{"formula": "ordered Mg₀.₅Zn₀.₅O", "sg": "Pmn2₁, No. 31", "xc": "DD-r²SCANH", "theoretical smallest direct gap [eV]": 4.727, "experiment": "Mg0.5Zn0.5O (alloy, P63mc): band gap 4.5 eV (film)"}
{"formula": "Mg₂CuInSe₄", "sg": "I4̄, No. 82", "case": "pressure: 6 GPa", "xc": "DFT-PBEsol", "theoretical smallest direct gap [eV]": 1.024}
{"formula": "ScBiO₃", "sg": "Cc, No. 9", "case": "+3% equibiaxial strain in (100)", "xc": "DFT-HSE06", "theoretical smallest direct gap [eV]": 4.110}
{"formula": "SrAg₂Se₂", "sg": "I4/mmm, No. 139", "xc": "MS0", "theoretical smallest direct gap [eV]": 1.005}
{"formula": "Y₂ScAg₃O₆", "sg": "C2/m, No. 12", "xc": "DD-r²SCANH", "theoretical smallest direct gap [eV]": 4.393}
{"formula": "Sc₃Cu₃SeS₅", "sg": "P31m, No. 157", "xc": "HISS", "theoretical smallest direct gap [eV]": 3.094, "hole mass (harmonic mean over directions) [m_e]": 1.045}
{"formula": "ordered Zn₀.₅Hg₀.₅Se₀.₂₅Te₀.₇₅", "sg": "P3m1, No. 156", "case": "under biaxial strain of -2.4% in the (101̄0) plane, other dimensions fixed", "xc": "DFT-HSE06", "theoretical smallest direct gap [eV]": 0.412, "energy relative to the unstrained cell [meV/atom]": 12.85, "mean in-plane stress, positive in tension [GPa]": -2.910}
{"formula": "Fr₅HCl₄", "sg": "I4/m, No. 87", "xc": "DFT-r2SCAN", "theoretical smallest direct gap [eV]": 3.516}
{"formula": "RbKAlF₅", "sg": "Pmmm, No. 47", "xc": "DD-RSH-CAM+SOC", "theoretical smallest direct gap [eV]": 13.51}
{"formula": "NaNO3", "sg": "R32", "xc": "DFT-HSE06", "theoretical smallest direct gap [eV]": 5.510}
{"formula": "CaBiO₃", "sg": "R3, No. 146", "xc": "HISS", "theoretical smallest direct gap [eV]": 3.786}
{"formula": "NaAgF2", "sg": "R-3m", "xc": "mTASK", "theoretical smallest direct gap [eV]": 4.720}
{"formula": "Al₇P₂AsSb₄", "sg": "R3m, No. 160", "xc": "DFT-HSE06", "theoretical smallest direct gap [eV]": 1.050}
{"formula": "CsRb₂P", "sg": "Fm3̄m, No. 225", "xc": "SG4", "theoretical smallest direct gap [eV]": 1.147}
{"formula": "AuAlSe₂", "sg": "R3̄m, No. 166", "xc": "B1WC", "theoretical smallest direct gap [eV]": 2.676}
{"formula": "MgZnPbTiO₆", "sg": "R3, No. 146", "xc": "HLE17", "theoretical smallest direct gap [eV]": 2.259}
{"formula": "HfSe₂", "sg": "Pnma, No. 62", "xc": "DFT-r2SCAN", "theoretical smallest direct gap [eV]": 0.659, "experiment": "HfSe2 (1T, P-3m1): smallest direct gap 2.02 eV (reflectivity)"}
{"formula": "CaMg2H6", "sg": "P4/mmm", "xc": "PBE0", "theoretical smallest direct gap [eV]": 4.150}
{"formula": "LuCuO₂", "sg": "R3̄m, No. 166", "xc": "MS0", "theoretical smallest direct gap [eV]": 2.845}
{"formula": "ordered Cs₀.₂K₀.₈H", "sg": "C2/m, No. 12", "xc": "DFT-HSE06", "theoretical smallest direct gap [eV]": 3.994}
{"formula": "ordered Al₀.₅Sc₀.₅N", "sg": "C2/m, No. 12", "xc": "DFT-HSE06", "theoretical smallest direct gap [eV]": 2.378}
{"formula": "Ba₂SrPbSe₄", "sg": "P2/m, No. 10", "xc": "RS-DDH+SOC", "theoretical smallest direct gap [eV]": 2.787}
{"formula": "ordered CuIn₀.₅Ga₀.₅Se₂", "sg": "I4̄, No. 82", "xc": "HISS+SOC", "theoretical smallest direct gap [eV]": 1.581}
{"formula": "ordered PbS₀.₂₅Se₀.₅Te₀.₂₅", "sg": "R3m, No. 160", "xc": "r²SCANh", "theoretical smallest direct gap [eV]": 1.126}
{"formula": "Na₂ScAsS₄", "sg": "P2/m, No. 10", "xc": "DFT (LDA)", "theoretical smallest direct gap [eV]": 1.764}
{"formula": "SrCa₂MoN₄", "sg": "Pmn2₁, No. 31", "xc": "DD-r²SCANH", "theoretical smallest direct gap [eV]": 4.304}
{"formula": "half-Heusler LiCaP", "xc": "TASK", "theoretical smallest direct gap [eV]": 3.234}
{"formula": "ordered Ga₀.₂₅Al₀.₇₅N", "sg": "R3m, No. 160", "xc": "evGW@r²SCAN", "theoretical smallest direct gap [eV]": 5.205, "experiment": "Ga0.25Al0.75N (alloy, wurtzite, P63mc): band gap 5.25 eV (film, 300 K, deep-UV photoluminescence)"}
{"formula": "C₂N₂O₆S₂", "sg": "C2/c, No. 15", "xc": "HSE06+D3(BJ)", "theoretical smallest direct gap [eV]": 5.381}
{"formula": "Ca₂HgP₂", "sg": "I4/mmm, No. 139", "case": "fixed Sr₂HgP₂ cell", "xc": "r²SCAN0", "theoretical smallest direct gap [eV]": 2.562}
{"formula": "ordered Mg₀.₇₅Zn₀.₂₅O", "sg": "Pm3̄m, No. 221", "case": "pressure: 15 GPa", "xc": "DFT (LDA)", "theoretical smallest direct gap [eV]": 4.330}
{"formula": "Ag₃SO₄F", "sg": "P4̄3m, No. 215", "xc": "DFT-HSE06", "theoretical smallest direct gap [eV]": 3.778, "hole mass (harmonic mean over directions) [m_e]": 1.269}